Computed values

formula  symmetry  system  expt.  theory  remark  result
antifluorite Mg2Sn  Fm-3m  +3% biaxial strain in the (001) plane, other dimensions held  -  optB88-vdW  -  DOS near EF (about ±0.2 eV) 0.099 states/eV per atom; strain energy 14.10 meV atom⁻¹; mean in-plane normal stress in the tension-positive convention 2.618 GPa
europium protactinium cobalt hydride (EuPaCo2H6)  P4/mmm  -  -  r2SCAN  -  largest atom-resolved magnetic moment 6.65 Bohr magnetons; saturation magnetization 0.22 T; spin polarization ratio at the Fermi energy (absolute value) 38 %
GdH2Br  R-3m  -  -  r²SCAN+rVV10  -  net magnetic moment μ 0.00 μ_B/atom
SrZn2Ge2O7  Pmn21  -  -  r2SCAN  -  V/N 14.1 Å3/atom
titanium nitride (Ti3N2)  I4/mmm  -  -  r2SCAN  -  V/N 11.2 Å3/atom
thallium bismuth sulfide (TlBiS2)  R-3m  at p = 6 GPa  -  PBEsol  -  polycrystalline shear modulus in the Voigt-Reuss-Hill approximation 29.77 GPa; Hill-averaged Young's modulus 78.59 GPa; elastic stiffness constant C11 118.4 GPa; elastic stiffness constant C12 42.48 GPa; elastic stiffness constant C13 62.02 GPa; elastic stiffness constant C33 86.53 GPa
indium gallium sulfide (InGaS2)  -  nanosheet, bilayer, 0° twist, S atop Ga  -  HSE06  -  calculated Eg (direct) 2.426 eV
tetragonal BiOI  P4/nmm  -  band gap = 1.89 eV (matlockite (PbFCl type), single crystal, indirect)  an optimally tuned hybrid with spin-orbit coupling  -  calculated band gap Eg 2.33 eV
Bi-2201 (Sr2Bi2CuO6)  I4/mmm  -  Sr2Bi2CuO6 (Bi2201): density = 7.05 g/cm³ (maximum density of ceramics, approximate)  r2SCAN  -  ρ 7.41 g cm⁻³; energy above the convex hull of competing phases 109 meV atom⁻¹; cohesive energy of the solid 4.42 eV per atom; total density of states (TDOS) at EF 0.15 per eV per atom
C15 ZrZn2  -  -2% [001] uniaxial strain  -  PET-MAD-S 1.6 (machine-learned potential)  -  strain energy 3.806 meV atom⁻¹; axial stress under uniaxial loading (tensile positive) -3.706 GPa
CaZnAsF  P4/nmm  -  -  r²SCAN+rVV10  -  E_form -2.09 eV per atom
KPt2As2  P4/nmm  -  -  r2SCAN  -  ρ 9.51 g cm⁻³; cohesive energy of the solid 4.05 eV per atom; total density of states (TDOS) at EF 0.39 per eV per atom
Al2AsSb  P-4m2  +0.75% biaxial strain in the (001) plane  -  PBEsol  -  longitudinal acoustic velocity (polycrystalline average) 5.114 km/s; transverse acoustic velocity vT in polycrystalline form 2.896 km/s; θD from elastic constants 323.3 K
AgBiSBr2  Cmcm  -  -  r²SCAN+D4  -  E_form -0.57 eV per atom
InSnPS  P3m1  -  -  r²SCAN+rVV10  -  effective mass of electrons 0.19 m0
half-Heusler TiNiSb  -  -  -  r2SCAN  -  width of the hyperbolic energy window 0.00 eV; chroma C* 5; perceptual lightness L* 74; colour coordinate a* -3; b* -4; minimum principal-axis plasma energy ħω_p,min 3.56 eV
Cs2CuSb  Cmcm  -  -  HSE06  -  calculated band gap Eg 1.83 eV
AlIn2P2As  I-4m2  -  -  PBEsol  -  lowest optical phonon frequency at Γ (imaginary shown as negative) 55.30 cm⁻¹
Ba3Au2O6  C2/m  -  -  HSE06  -  calculated minimum vertical gap between the valence and conduction bands 3.35 eV
gallium aluminum antimonide (GaAlSb2)  P-4m2  +1.2% biaxial strain parallel to (001)  -  HSE06@PBE  -  calculated band gap Eg 0.84 eV
intermetallic GdCd4In  F-43m  -  -  r2SCAN  -  ρ 8.31 g cm⁻³; cohesive energy of the solid 1.89 eV per atom; total density of states (TDOS) at EF 0.52 per eV per atom
BeO  P42/mnm  +2.25% shear strain between [100] and [001]  unstrained BeO (wurtzite, P63mc): band gap = 10.6 eV  WC  -  calculated band gap Eg 7.06 eV
AlB2-type HfB2  P6/mmm  at p = 10 GPa  HfB2 (P6/mmm) at ambient pressure: bulk modulus = 210 GPa (298 K, derived from measured Young's and shear moduli; common value for TiB2, ZrB2 and HfB2)  LDA  -  bulk elastic modulus 317 GPa
BiSb3S3Te3  -  nanosheet, isotropic in-plane strain of +6%  -  HSE06  -  calculated Eg (direct) 1.291 eV
BeP2O6  I212121  -  -  PBE  -  ρ 1.80 g cm⁻³; cohesive energy of the solid 5.48 eV per atom
barium strontium palladium hydride (BaSrPd2H4)  P4/mmm  -  -  r2SCAN  -  E_form -0.57 eV per atom
In2Al2SbAsP2  Pmm2  m/n superlattice, m = 1, n = 1  -  PBE  doubtful  harmonic average of the effective mass of holes over crystal directions 0.376 m0
L12 HfAl3  Pm-3m  -  HfAl3 (I4/mmm): formation enthalpy = -148 kJ/mol (at 300 K, by direct drop calorimetry)  r2SCAN  -  E_form -0.41 eV per atom
LiHNb2O6  R3  at p = 1.5 GPa  -  PBE  -  calculated band gap Eg 3.04 eV
rock-salt ScS  Fm-3m  +1.5% uniaxial strain along [110]  unstrained ScS (rocksalt, Fm-3m): electron–phonon coupling constant = 0.61 (ceramic, by McMillan's formula, specific heat with McMillan formula)  r2SCAN  -  total EPC strength λ 0.951; electron mean free path (EMFP) at 300 K 2.485 nm
zircon-type ScAsO4  I41/amd  -  -  r²SCAN with independent particles and HSE06's gap, at 589 nm  -  n(589 nm) 1.92
calcium iron platinum phosphide (Ca2FePt7P3)  I-4m2  double counting: fixed, kelvin: 600  -  PBEsol+DMFT at 600 K with a fixed double counting  -  magnetic-ion share of the DMFT DOS at the gap edge where that share is smaller (0 if gapless or if a wide band sets the gap) 0.0 %